formula	space group	system	measured	method	remark	result
2H-GaS	-	-	C33 = 35.8 GPa (β, single crystal, Brillouin scattering), C44 = 13.3 GPa (β, neutron scattering), C66 = 44.3 GPa (Brillouin scattering by Polian et al.)	optB86b-vdW	-	C33 37.2 GPa; C44 10.3 GPa; C66 40.8 GPa
Cu8Sc3La	P3m1, #156	-	-	r2SCAN	-	bare intraband plasma frequency ħω_p 3.40 eV; smallest principal Drude plasma energy ħω_p 2.45 eV; lowest bulk plasmon energy 12.51 eV; LSPR quality factor −ε′/ε″ (λ = 633 nm) 0.50; opaque-surface solar absorptance α_sol 38 %; daylight transmission at 10 nm thickness 31 %
beta-Ge3N4	P63/m	-	-	r2SCAN	-	∂Pa/∂T at constant strain at 300 K 0.90 MPa/K; thermal pressure coefficient along the b axis at 300 K 0.90 MPa/K; ∂Pc/∂T at constant strain at 300 K 1.1 MPa/K
GaInCu2S4	I-4, #82	-	-	HSE06	-	atomic volume 20.2 Å³/atom
Al2LiPN4	I-42m, #121	-	-	r2SCAN	-	effective hole mass parallel to the ab plane 1.6 m_e; effective mass of holes in the c direction 2.2 m_e
Sn5GeAs6	Cm, #8	-	-	HSE06+D3(BJ)	doubtful: it includes the strain energy of another functional's geometry	mixing enthalpy with respect to C2/m GeAs and C2/m SnAs 8.145 meV/atom
MgBa2AsP	Cmc21, #36	-	-	r2SCAN	-	NLO coefficient d_powder 13.2 pm/V; maximum SHG coefficient d for parallel pump and harmonic polarizations 28.3 pm/V; Miller δ 0.042 pm/V
Rb2U3RuO12	R-3m	-	-	r²SCAN shifted to the HSE06 gap	-	n(0) 2.15; high-frequency dielectric constant 4.60; n at 589 nm 2.32; static electronic birefringence 0.111; Δn at 589 nm 0.170; direct absorption onset at α = 1 μm⁻¹ 2.11 eV
In3Zn3Co3Zr2Hf	Imm2, #44	-	-	HSE06	-	calculated minimum vertical band gap 0.364 eV
MgRuB4	Pbam	-	-	r2SCAN	-	atomic volume 9.3 Å³/atom
MnSrO2I	Cmcm, #63	at 300 K	-	r²SCAN+U	-	force from third-order IFCs as % of that from second-order IFCs at classical thermal displacements 16; 100 × τ_4ph⁻¹/τ_total⁻¹ for heat-carrying modes 10; 100 × κC/(κP + κC) 4
TaNiBiO6	P42nm, #102	-	-	r²SCAN+U and HSE06	signs depend on the cell's orientation	piezoelectric modulus d15 -10.3 pC/N; piezoelectric modulus d31 -2.3 pC/N; piezoelectric modulus d33 1.6 pC/N